Calculated properties

CoI₃ (R3̄), P = 4.5 GPa | rVV10 | volume: 27.6 Å³/atom
silicon(IV) sulfide (C222₁) | hybrid DFT (HSE06) | volume: 24.2 Å³/atom; vs measured: SiS2 (I-42d): volume = 21.34 Å³/atom (diffraction)
PtCuF₆ (P1̄) | SevenNet-0 (machine-learned potential) (remark: doubtful) | volume: 13.0 Å³/atom; vs measured: volume = 12.28 Å³/atom (diffraction)
Be₅Cd₃S₄Se₄ (P3m1), P = 12 GPa | hybrid DFT (HSE06) | volume: 17.1 Å³/atom
GaPON₂ (P2₁) | DFT (r2SCAN) | volume: 12.5 Å³/atom
Ba6Ti3Te2O18 (Imm2) | DFT (r2SCAN) | volume: 14.4 Å³/atom
Chevrel-phase Mo₆SnSe₈ | DFT (r2SCAN) | volume: 21.3 Å³/atom
SrGeBr (R3̄m) | r2SCAN+rVV10 | volume: 30.0 Å³/atom
Cu₁₂Si₅O₁₆ (I23) | hybrid DFT (HSE06) | volume: 17.6 Å³/atom
VP (I41md) | DFT (r2SCAN) | volume: 13.2 Å³/atom; vs measured: VP (P63/mmc): volume = 13.62 Å³/atom (diffraction)
Sn₂La₂Sr (P4/mbm) | DFT (r2SCAN) | volume: 34.4 Å³/atom
In3PAsSb (C2221) | DFT (r2SCAN) | volume: 29.6 Å³/atom
CdBrCl2 (P-1) | r2SCAN+rVV10 | volume: 29.0 Å³/atom
FeLiI₄ (P2/m), spin polarization neglected | r2SCAN+rVV10 | volume: 29.9 Å³/atom
magnesium boronitride (P4/mmm) | DFT (r2SCAN) | volume: 10.7 Å³/atom; vs measured: Mg3BN3 (P63/mmc): volume = 12.46 Å³/atom (diffraction)
Bi₂CdO₆ (P3̄1m) | DFT (r2SCAN) | volume: 14.2 Å³/atom; vs measured: Bi2CdO6 (P321): volume = 13.93 Å³/atom (diffraction)